Simulation summary

1. SBr2 (I4_1md): r2SCAN+rVV10 mean atomic volume 31.6 A^3/atom
2. AlYSi (Cmcm): r2SCAN mean atomic volume 19.6 A^3/atom; vs observed: volume 19.57 Å³/atom (diffraction)
3. MoW6Ta (P2/m), (001) plane strained biaxially by +2%: PET-OMAD-S (machine-learned potential) mean atomic volume 16.2 A^3/atom
4. MgK2Br2Cl2 (I4/mmm): r2SCAN+rVV10 mean atomic volume 28.2 A^3/atom
5. LuCaC4 (C2/m): r2SCAN mean atomic volume 14.1 A^3/atom
6. SnThPo (P4/nmm): r2SCAN+rVV10 mean atomic volume 30.9 A^3/atom
7. half-Heusler PdMgSb: LDA mean atomic volume 19.9 A^3/atom
8. halite (NaCl): LDA mean atomic volume 20.5 A^3/atom; vs observed: volume 21.99 Å³/atom (293 K, diffraction)
9. fluorite-type BaF2: PBEsol mean atomic volume 19.2 A^3/atom; vs observed: volume 19.86 Å³/atom (diffraction)
10. MgCdO2 (P4/mmm): r2SCAN mean atomic volume 11.6 A^3/atom
11. In3NPAs (Imm2): SevenNet-0 (machine-learned potential) mean atomic volume 23.5 A^3/atom
12. Cu3In7Sn2S16 (Pmm2): r2SCAN mean atomic volume 21.5 A^3/atom
13. NiYB4 (Cmmm): LDA mean atomic volume 9.2 A^3/atom
14. ThCuSnSb (P4/nmm): r2SCAN mean atomic volume 24.1 A^3/atom
15. In2CuCa (Cmcm): r2SCAN mean atomic volume 22.1 A^3/atom; vs observed: volume 22.09 Å³/atom (diffraction)
16. CsCl-type MgRh (Pm-3m): r2SCAN mean atomic volume 14.8 A^3/atom; vs observed: volume 14.88 Å³/atom (diffraction)
17. Ca3SiSe (P3m1): r2SCAN mean atomic volume 28.8 A^3/atom
18. SrLi2GeO4 (I-42m): HSE06 mean atomic volume 11.7 A^3/atom
19. V3Cr2Al3O12 (R3): r2SCAN+U mean atomic volume 9.4 A^3/atom
20. Mg4Mn5As6O24 (P2_1/c): r2SCAN mean atomic volume 12.5 A^3/atom
21. AlSiCN (R3m): r2SCAN+D4 mean atomic volume 10.3 A^3/atom
22. ClO2 (P-1): r2SCAN+D4 mean atomic volume 15.7 A^3/atom
23. AlAgRuW (F-43m): PBE mean atomic volume 15.5 A^3/atom
24. AlBP2 (P-4m2): PBEsol mean atomic volume 15.7 A^3/atom
25. GaI3 (P2_1/c): r2SCAN+D4 mean atomic volume 41.7 A^3/atom; vs observed: volume 41.08 Å³/atom (diffraction)
26. Ni2Sc9Sb9 (P-1), nonmagnetic calculation: r2SCAN mean atomic volume 23.6 A^3/atom
27. NaN3 (R-3m), -0.8% biaxial strain in the (0001) plane: PET-OMAD-S (machine-learned potential) mean atomic volume 14.5 A^3/atom
28. antiperovskite AlLa3N: PBEsol mean atomic volume 25.4 A^3/atom
29. AgLi (P4/mmm), 3:3 superlattice: r2SCAN mean atomic volume 17.3 A^3/atom; vs observed: AgLi (Pm-3m): volume 15.90 Å³/atom (diffraction)
30. CsSrI3 (Pnma): r2SCAN+rVV10 mean atomic volume 45.9 A^3/atom
31. CuNaO2 (Cmcm): r2SCAN mean atomic volume 11.4 A^3/atom; vs observed: CuNaO2 (C2/m): volume 11.45 Å³/atom (diffraction)
32. AuCu3-type ScIn3 (Pm-3m): PBE mean atomic volume 23.5 A^3/atom; vs observed: volume 22.18 Å³/atom (diffraction)